Computed values

Calculations on alpha-Ti with GFN1-xTB (tight binding) yield a volume of 18.3 Å³ per atom. As measured, Ti (P63/mmc) has a volume of 17.66 Å³/atom (diffraction). Calculations on MgZnSe2 (R3m) with DFT-LDA yield an energy of formation of -0.90 eV per atom.